Computed values

| compound | space group | case | method | remark | result | experimental value |
|---|---|---|---|---|---|---|
| Sn2Ge3SiN8 | R3m | -0.75% uniaxial strain along [0001] | r2SCANh | - | calculated lowest direct bandgap 2.824 eV | - |
| InGa5P2As4 | Pm | -1.2% biaxial strain in the (001) plane | DSH | - | calculated lowest direct bandgap 1.567 eV | - |
| LiHg2GaTe4 | I-42m | - | HSE06 hybrid DFT | - | calculated lowest direct bandgap 1.195 eV | - |
| MgPdF4 | Cmmm | (010) slab, 6.7 Å thick | HISS | doubtful | calculated lowest direct bandgap 2.477 eV | - |
| Zr2N2Se | P6_3/mmc | biaxially strained by +1% in the (0001) plane, cell otherwise fixed | HSE06 hybrid DFT | - | calculated lowest direct bandgap 2.417 eV; energy relative to the unstrained structure 3.738 meV atom⁻¹; average in-plane stress (tensile positive) 3.859 GPa | - |
| K2NaAuO | P4/mmm | - | SCAN0 | - | calculated lowest direct bandgap 2.749 eV | - |
| In7GaN5As3 | P3m1 | - | M06-2X | - | calculated lowest direct bandgap 1.015 eV | - |
| YGaN2 | R-3m | - | HSE06 hybrid DFT | - | calculated lowest direct bandgap 3.172 eV; hole eff. mass (directional harmonic avg.) 0.734 m₀ | - |
| lead tungsten oxide | I4_1/a | lattice fixed to that of CaWO4 | HSE06 hybrid DFT | - | calculated lowest direct bandgap 3.806 eV | unstrained PbWO4 (scheelite, I41/a): band gap 3.9 eV |
| Hg3As2I2 | C2/m | - | r2SCAN+D3(BJ)+SOC | doubtful: the gap is so narrow that the bands may be crossed or inverted | calculated lowest direct bandgap 0.146 eV | - |
| ScAgHfSe4 | Imma | - | PBEsol0 | - | calculated lowest direct bandgap 1.717 eV | - |
| KNaBeGeF6 | R3 | - | revM06 | - | calculated lowest direct bandgap 7.728 eV | - |
| Ag3PO4 | I-42m | - | r2SCANh | - | calculated lowest direct bandgap 1.963 eV | - |
| ordered Mg0.25Cd0.75O | Pmmm | - | SCAN0 | - | calculated lowest direct bandgap 2.353 eV | - |
| TiSi3C4 | R3m | under an applied pressure of 16 GPa | HSE06 hybrid DFT | - | calculated lowest direct bandgap 2.388 eV | - |
| Ba4PbO5 | I4 | (001) plane strained biaxially by +1% | HSE06 hybrid DFT | - | calculated lowest direct bandgap 3.864 eV | - |
| ordered CaS0.8Se0.2 | I4/mmm | - | HSE06 hybrid DFT | - | calculated lowest direct bandgap 3.333 eV | - |
| α-molybdic anhydride | - | - | HSE06 hybrid DFT | - | calculated lowest direct bandgap 4.232 eV | MoO3 (orthorhombic alpha-MoO3, Pnma): smallest direct gap 3.2 eV (nanostructure, diffuse reflectance spectroscopy) |
| Cs2SnBr4I2 | I4/mmm | (100) slab, 11.9 Å thick | HSE06 hybrid DFT | - | calculated lowest direct bandgap 2.194 eV | Cs2SnBr4I2 (alloy, Fm-3m): optical gap 1.63 eV (film, UV-vis-NIR absorption edge) |
| Sr2PtSe | P4/mmm | lattice fixed to that of Ba2PtSe | DD-RSH-CAM | - | calculated lowest direct bandgap 1.970 eV | - |
| wurtzite indium mononitride | - | (10-10) plane strained biaxially by -3% | HSE06 hybrid DFT | - | calculated lowest direct bandgap 0.729 eV | unstrained InN (P63mc): band gap 0.7 eV (approximate) |
| ordered MgTe0.2Se0.8 | Immm | biaxially strained by +2% in the (100) plane, cell otherwise fixed | B3PW91 | - | calculated lowest direct bandgap 1.968 eV | - |
| ordered CdS0.25Se0.25Te0.5 | R3m | - | DFT (PBEsol) | doubtful: the gap is so narrow that the bands may be crossed or inverted | calculated lowest direct bandgap 0.035 eV | - |
| ordered CaS0.25Se0.75 | R-3m | - | revPBE0 | - | calculated lowest direct bandgap 4.786 eV | - |